DFT results

D03 LaMg$_3$
functional: r2SCAN
Cv (T = 50 K): 28.8 J/(mol K)
Cv (T = 100 K): 64.4 J/(mol K)
Cv (T = 200 K): 88.4 J/(mol K)
Cv (T = 298 K): 94.4 J/(mol K)
Cv (T = 600 K): 98.4 J/(mol K)
Cv (T = 1000 K): 99.2 J/(mol K)

CoRh3Pt12 (P4/mmm)
functional: r2SCAN
hull distance: 12 meV atom⁻¹
crystal binding energy relative to isolated atoms: 5.62 eV/atom
electronic DOS g(E$_F$): 1.24 per eV per atom
bare Sommerfeld coefficient: 46.6 mJ/(mol K²)
crystallographic density D$_x$: 18.95 g/cc
formation energy with SOC: -0.045 eV/atom

ZrRhB4 (Pbam)
functional: r2SCAN
hull distance: 60 meV atom⁻¹
crystal binding energy relative to isolated atoms: 6.60 eV/atom
electronic DOS g(E$_F$): 0.30 per eV per atom
bare Sommerfeld coefficient: 4.20 mJ/(mol K²)
crystallographic density D$_x$: 6.89 g/cc

cubic perovskite BaNbO$_3$, external pressure of 15 GPa
functional: r2SCAN
minimum optical phonon frequency ω$_{min}$ at the Γ point (imaginary modes negative): 160.1 1/cm
average linear CTE at 300 K: 4.280 ppm/K
Grüneisen coefficient at a temperature of 300 K: 1.263
isobaric heat capacity at 300 K: 98.75 J/(mol K)
S_298.15: 99.60 J/(mol K)

Hf$_3$V$_2$Ge$_3$ (P6$_3$/mcm)
functional: r2SCAN
hull distance: 6 meV atom⁻¹
crystal binding energy relative to isolated atoms: 5.70 eV/atom
electronic DOS g(E$_F$): 0.38 per eV per atom
bare Sommerfeld coefficient: 7.20 mJ/(mol K²)
crystallographic density D$_x$: 10.52 g/cc
formation energy with SOC: -0.696 eV/atom

SrCu$_2$BS$_4$ (I-42m)
functional: r2SCAN
hull distance: 25 meV atom⁻¹
crystal binding energy relative to isolated atoms: 4.35 eV/atom
electronic DOS g(E$_F$): 0.45 per eV per atom
bare Sommerfeld coefficient: 8.40 mJ/(mol K²)
crystallographic density D$_x$: 4.19 g/cc

K3Ca2HfO6 (C2/m)
functional: r2SCAN
hull distance: 46 meV atom⁻¹
crystal binding energy relative to isolated atoms: 5.09 eV/atom
electronic DOS g(E$_F$): 0.71 per eV per atom
bare Sommerfeld coefficient: 20.0 mJ/(mol K²)
crystallographic density D$_x$: 4.23 g/cc
formation energy with SOC: -2.584 eV/atom

Zr$_2$TiSe$_3$Te$_3$ (P3m1), external pressure of 3 GPa
functional: PBEsol+DMFT
Sommerfeld coefficient γ: 6.129 mJ/(mol K²)

TaPtTe$_3$ (C2/m)
functional: PET-MAD, harmonic, at constant volume, on a structure that the potential relaxed and DFT didn't
MLIP harmonic C$_V$(298 K): 121.5 J/(mol K)

Y$_8$C$_3$O$_2$ (C2/m)
functional: r2SCAN
hull distance: 34 meV atom⁻¹
crystal binding energy relative to isolated atoms: 6.00 eV/atom
electronic DOS g(E$_F$): 0.48 per eV per atom
bare Sommerfeld coefficient: 14.8 mJ/(mol K²)
crystallographic density D$_x$: 5.03 g/cc

Sr$_2$MgNiSn$_6$ (P-3m1)
functional: r2SCAN
hull distance: 129 meV atom⁻¹
crystal binding energy relative to isolated atoms: 3.27 eV/atom
electronic DOS g(E$_F$): 0.55 per eV per atom
bare Sommerfeld coefficient: 12.9 mJ/(mol K²)
crystallographic density D$_x$: 6.01 g/cc
formation energy with SOC: -0.315 eV/atom

ScHf2Sn (Cmcm)
functional: r2SCAN
hull distance: 0.0 meV atom⁻¹
crystal binding energy relative to isolated atoms: 5.44 eV/atom
electronic DOS g(E$_F$): 0.52 per eV per atom
bare Sommerfeld coefficient: 4.96 mJ/(mol K²)
crystallographic density D$_x$: 9.26 g/cc
formation energy with SOC: -0.439 eV/atom

Ti$_4$CN$_2$ (Cmcm)
functional: r2SCAN
hull distance: 94 meV atom⁻¹
crystal binding energy relative to isolated atoms: 6.56 eV/atom
electronic DOS g(E$_F$): 0.27 per eV per atom
bare Sommerfeld coefficient: 4.55 mJ/(mol K²)
crystallographic density D$_x$: 5.19 g/cc

Nd$_4$S$_3$Br$_6$ (C2/c)
functional: r2SCAN+rVV10
Cv (T = 50 K): 138 J/(mol K)
Cv (T = 100 K): 234 J/(mol K)
Cv (T = 200 K): 294 J/(mol K)
Cv (T = 298 K): 309 J/(mol K)
Cv (T = 600 K): 321 J/(mol K)
Cv (T = 1000 K): 322 J/(mol K)

Sc3Ni8Pd (R3m)
functional: r2SCAN
hull distance: 1 meV atom⁻¹
crystal binding energy relative to isolated atoms: 4.90 eV/atom
electronic DOS g(E$_F$): 0.84 per eV per atom
bare Sommerfeld coefficient: 23.6 mJ/(mol K²)
crystallographic density D$_x$: 7.55 g/cc

Th$_2$Au$_3$Zn (Imm2)
functional: r2SCAN
hull distance: 0.0 meV atom⁻¹
crystal binding energy relative to isolated atoms: 4.64 eV/atom
electronic DOS g(E$_F$): 0.57 per eV per atom
bare Sommerfeld coefficient: 8.10 mJ/(mol K²)
crystallographic density D$_x$: 13.9 g/cc
formation energy with SOC: -0.738 eV/atom

Y3Ru3Ge2Si (P-62m)
functional: r2SCAN
hull distance: 15 meV atom⁻¹
crystal binding energy relative to isolated atoms: 5.67 eV/atom
electronic DOS g(E$_F$): 0.28 per eV per atom
bare Sommerfeld coefficient: 5.85 mJ/(mol K²)
crystallographic density D$_x$: 7.61 g/cc

Ba$_2$MnTiSe$_6$ (P-3m1)
functional: r2SCAN+rVV10
hull distance: 33 meV atom⁻¹
crystal binding energy relative to isolated atoms: 4.47 eV/atom
electronic DOS g(E$_F$): 0.10 per eV per atom
bare Sommerfeld coefficient: 2.4 mJ/(mol K²)
crystallographic density D$_x$: 5.56 g/cc

CrN (P-6m2)
functional: r2SCAN
hull distance: 333 meV atom⁻¹
crystal binding energy relative to isolated atoms: 4.67 eV/atom
electronic DOS g(E$_F$): 0.37 per eV per atom
bare Sommerfeld coefficient: 1.72 mJ/(mol K²)
crystallographic density D$_x$: 6.46 g/cc
experiment: CrN (B1, Fm-3m): density 6.1 g/cm³ (X-ray density); CrN (rock-salt, Fm-3m): cohesive energy 5.15 eV per atom

Ba3Zn3N4 (C2)
functional: PET-MAD, harmonic, on a structure that the potential relaxed and DFT didn't
ω$_{upper}$/ω$_{lower}$ of the lowest phonon gap (MLIP, 1 if none): 1.09
vibrational zero-point energy calculated with a machine learning force field: 45.6 meV atom⁻¹
MLIP vibrational entropy S$_{vib}$ at 298 K: 304 J/(mol K)

Ag$_7$AuF$_{12}$ (Immm)
functional: r2SCAN
hull distance: 60 meV atom⁻¹
crystal binding energy relative to isolated atoms: 2.90 eV/atom
electronic DOS g(E$_F$): 0.20 per eV per atom
bare Sommerfeld coefficient: 9.4 mJ/(mol K²)
crystallographic density D$_x$: 6.35 g/cc
formation energy with SOC: -1.199 eV/atom

HoNiGe2 (Cmcm), (001) surface, 4.1 Å film
functional: PBEsol+DMFT
Sommerfeld coefficient γ: 9.116 mJ/(mol K²)

CuInF$_6$ (R-3)
functional: r2SCAN
Cv (T = 50 K): 29.6 J/(mol K)
Cv (T = 100 K): 78.4 J/(mol K)
Cv (T = 200 K): 138.4 J/(mol K)
Cv (T = 298 K): 165.6 J/(mol K)
Cv (T = 600 K): 189.6 J/(mol K)
Cv (T = 1000 K): 196.0 J/(mol K)

Mg2GaAl3 (R-3m)
functional: r2SCAN
hull distance: 47 meV atom⁻¹
crystal binding energy relative to isolated atoms: 2.87 eV/atom
electronic DOS g(E$_F$): 0.33 per eV per atom
bare Sommerfeld coefficient: 4.62 mJ/(mol K²)
crystallographic density D$_x$: 3.03 g/cc

Rb$_2$AcTa$_2$O$_7$ (I4/mmm)
functional: r2SCAN
hull distance: 0.0 meV atom⁻¹
crystal binding energy relative to isolated atoms: 6.40 eV/atom
electronic DOS g(E$_F$): 0.09 per eV per atom
bare Sommerfeld coefficient: 2.5 mJ/(mol K²)
crystallographic density D$_x$: 7.83 g/cc
formation energy with SOC: -2.990 eV/atom

Rb$_2$CuZnF$_6$ (P4/mmm)
functional: r2SCAN
hull distance: 22 meV atom⁻¹
crystal binding energy relative to isolated atoms: 3.79 eV/atom
electronic DOS g(E$_F$): 0.11 per eV per atom
bare Sommerfeld coefficient: 2.7 mJ/(mol K²)
crystallographic density D$_x$: 5.02 g/cc

IrGa (C2/m)
functional: r2SCAN
hull distance: 0.0 meV atom⁻¹
crystal binding energy relative to isolated atoms: 5.42 eV/atom
electronic DOS g(E$_F$): 0.22 per eV per atom
bare Sommerfeld coefficient: 1.04 mJ/(mol K²)
crystallographic density D$_x$: 15.55 g/cc
formation energy with SOC: -0.412 eV/atom
experiment: IrGa (Pm-3m): formation enthalpy -86.6 kJ/mol, or -0.4488 eV/atom (298 K, direct synthesis calorimetry)

V$_2$Ta$_4$C$_3$N$_3$ (P3m1)
functional: PBEsol+DMFT
Sommerfeld coefficient γ: 21.78 mJ/(mol K²)

SrSe (P63/mmc)
functional: PET-OMAD-S (machine-learned potential)
S_298.15: 83.08 J/(mol K)

BaSrPd (C2/m)
functional: r2SCAN+rVV10
hull distance: 36 meV atom⁻¹
crystal binding energy relative to isolated atoms: 3.27 eV/atom
electronic DOS g(E$_F$): 0.39 per eV per atom
bare Sommerfeld coefficient: 2.73 mJ/(mol K²)
crystallographic density D$_x$: 4.38 g/cc

TiTaSe$_4$ (P2/m)
functional: r2SCAN+rVV10
hull distance: 10 meV atom⁻¹
crystal binding energy relative to isolated atoms: 5.12 eV/atom
electronic DOS g(E$_F$): 0.37 per eV per atom
bare Sommerfeld coefficient: 5.28 mJ/(mol K²)
crystallographic density D$_x$: 6.65 g/cc
formation energy with SOC: -1.110 eV/atom

RuIrF$_6$ (R-3)
functional: r2SCAN
Cv (T = 50 K): 26.4 J/(mol K)
Cv (T = 100 K): 69.6 J/(mol K)
Cv (T = 200 K): 130.4 J/(mol K)
Cv (T = 298 K): 160.0 J/(mol K)
Cv (T = 600 K): 188.0 J/(mol K)
Cv (T = 1000 K): 195.2 J/(mol K)